Computed values

Formula & Space group & Theory & Result & measured \\
\hline
hexagonal Hf2Si & #194 & r2SCAN & shear modulus of elasticity 72.0 GPa; Young's modulus E 184 GPa; Poisson's ratio 0.28; density 11.7 g/cm3; incompressibility K 139 GPa; universal anisotropy index (5G_V/GR + KV/KR − 6) 0.20 & Hf2Si (tetragonal, I4/mcm): density 11.7 g/cm³ (calculated from lattice constants) \\
cubic Mn3GaN & #221 & r2SCAN & shear modulus of elasticity 68 GPa; Young's modulus E 170 GPa & - \\
orthorhombic ErRhS3 & #62 & r2SCAN & shear modulus of elasticity 57 GPa; Young's modulus E 144 GPa & - \\
Mn2ZrS4 & P4122 & r2SCAN & shear modulus of elasticity 26.0 GPa; Young's modulus E 69.5 GPa; Poisson's ratio 0.33; density 3.73 g/cm3; incompressibility K 70.0 GPa; universal anisotropy index (5G_V/GR + KV/KR − 6) 0.59 & - \\
cubic AuRh2S4 & #227 & r2SCAN & shear modulus of elasticity 21.5 GPa; Young's modulus E 60.8 GPa; Poisson's ratio 0.42; density 6.98 g/cm3; incompressibility K 121 GPa; universal anisotropy index (5G_V/GR + KV/KR − 6) 0.02 & - \\
RbCr4O8 & I4/m & r2SCAN+U & shear modulus of elasticity 63 GPa & - \\
CaScSb & I4/mmm & r2SCAN & shear modulus of elasticity 34 GPa; Young's modulus E 85 GPa & - \\
trigonal LiCaAlF6 & #163 & r2SCAN & shear modulus of elasticity 39 GPa; Young's modulus E 100 GPa & Young's modulus 96 GPa (trigonal, 300 K) \\
orthorhombic Ca2NiRuSn4 & #38 & r2SCAN & shear modulus of elasticity 41.1 GPa; Young's modulus E 104 GPa; Poisson's ratio 0.26; density 6.80 g/cm3; incompressibility K 70.5 GPa; universal anisotropy index (5G_V/GR + KV/KR − 6) 0.70 & - \\
orthorhombic SrIrSn2 & #63 & r2SCAN & shear modulus of elasticity 37.1 GPa; Young's modulus E 93.8 GPa; Poisson's ratio 0.26; density 8.82 g/cm3; incompressibility K 60.7 GPa; universal anisotropy index (5G_V/GR + KV/KR − 6) 0.93 & - \\
monoclinic SrReN3 & #15 & r2SCAN+rVV10 & shear modulus of elasticity 34 GPa; Young's modulus E 88 GPa & - \\
Fe7C3 & Pnma & r2SCAN & shear modulus of elasticity 90.8 GPa; Young's modulus E 243 GPa; Poisson's ratio 0.34; density 7.78 g/cm3; incompressibility K 246 GPa; universal anisotropy index (5G_V/GR + KV/KR − 6) 0.14 & Fe7C3 (hexagonal, ferromagnetic, P63mc): bulk modulus 201 GPa (300 K, powder XRD in diamond-anvil cell and multi-anvil press); Fe7C3 (phase not stated): density 7.62 g/cm³ (300 K, ferromagnetic, from 0-7 GPa compression fit, powder X-ray diffraction) \\